Compound, Space group, Theory, Result, lab value
orthorhombic La3ZnO6, #36, r2SCAN meta-GGA, local magnetic moment on Zn 0.08 Bohr magnetons, -
tetragonal RhPdPt2, #123, r2SCAN meta-GGA, local magnetic moment on Rh 1.10 Bohr magnetons; local magnetic moment on Pd 0.32 Bohr magnetons; local magnetic moment on Pt 0.39 Bohr magnetons, -
monoclinic Pa2Am4O11, #5, r2SCAN meta-GGA, local magnetic moment on Pa 0.10 Bohr magnetons, -
K3Ra2AmO6, C2/m, r2SCAN meta-GGA, local magnetic moment on Am 4.10 Bohr magnetons, -
monoclinic Cs5Sb2Br12, #12, r2SCAN+rVV10, local magnetic moment on Sb 0.07 Bohr magnetons, -
L10 iron palladium, -, r2SCAN meta-GGA, local magnetic moment on Fe 3.26 Bohr magnetons; local magnetic moment on Pd 0.37 Bohr magnetons, "ordered moment 3.01 μB (for Fe, extrapolated from room temperature to 0 K, by neutron diffraction), ordered moment 0.3 μB (for Pd, extrapolated from room temperature to 0 K, by neutron diffraction)"
SrCu3Ru4O12, Im-3, r2SCAN meta-GGA, local magnetic moment on Cu -0.41 Bohr magnetons; local magnetic moment on Ru 0.94 Bohr magnetons; local magnetic moment on O 0.10 Bohr magnetons, -
monoclinic CoVI6, #12, r2SCAN+U+rVV10, local magnetic moment on Co 2.56 Bohr magnetons; local magnetic moment on V 1.97 Bohr magnetons, -
monoclinic Sc2Ni, #12, r2SCAN meta-GGA, local magnetic moment on Ni 0.05 Bohr magnetons, -
cubic antiperovskite Ni3CuN, -, r2SCAN meta-GGA, local magnetic moment on Ni 0.31 Bohr magnetons; local magnetic moment on N 0.09 Bohr magnetons, -
orthorhombic AcCm3N4, #38, r2SCAN meta-GGA, local magnetic moment on Ac 0.04 Bohr magnetons, -
trigonal Mg2NiO3, #164, r2SCAN+U, local magnetic moment on Ni 1.69 Bohr magnetons, -
tetragonal YbPd2Si2, #139, r2SCAN meta-GGA, local magnetic moment on Yb 0.27 Bohr magnetons, -
tetragonal EuAg2InS4, #121, r2SCAN meta-GGA, local magnetic moment on Eu 6.67 Bohr magnetons, -
orthorhombic ordered Sr0.5Ca0.5, #51, r2SCAN meta-GGA, local magnetic moment on Ca -0.05 Bohr magnetons, -
cubic NbFe4Ir, #216, r2SCAN meta-GGA, local magnetic moment on Nb -0.62 Bohr magnetons; local magnetic moment on Fe 2.65 Bohr magnetons; local magnetic moment on Ir 0.64 Bohr magnetons, -
tetragonal Na2CuSnSe4, #82, r2SCAN+rVV10, local magnetic moment on Cu 0.37 Bohr magnetons; local magnetic moment on Se 0.08 Bohr magnetons, -
hexagonal Zr3RhGa3Ge2, #189, r2SCAN meta-GGA, local magnetic moment on Zr 0.09 Bohr magnetons, -
monoclinic Li3Y2NpTe6, #12, r2SCAN+rVV10, local magnetic moment on Np 3.83 Bohr magnetons, -
trigonal Eu2O(OH)2, #164, r2SCAN+rVV10, local magnetic moment on Eu 6.66 Bohr magnetons, -
orthorhombic TaMnGe, #62, r2SCAN meta-GGA, local magnetic moment on Ta -0.22 Bohr magnetons; local magnetic moment on Mn 2.50 Bohr magnetons; local magnetic moment on Ge -0.04 Bohr magnetons, -
ZrFe5Ga7, Imm2, r2SCAN meta-GGA, local magnetic moment on Zr -0.13 Bohr magnetons, -
Fe2(O2)F5, Imma, r2SCAN+U, local magnetic moment on O 0.51 Bohr magnetons, -
trigonal MgNbTeO6, #163, r2SCAN meta-GGA, local magnetic moment on Nb 0.16 Bohr magnetons; local magnetic moment on Te 0.11 Bohr magnetons; local magnetic moment on O 0.07 Bohr magnetons, -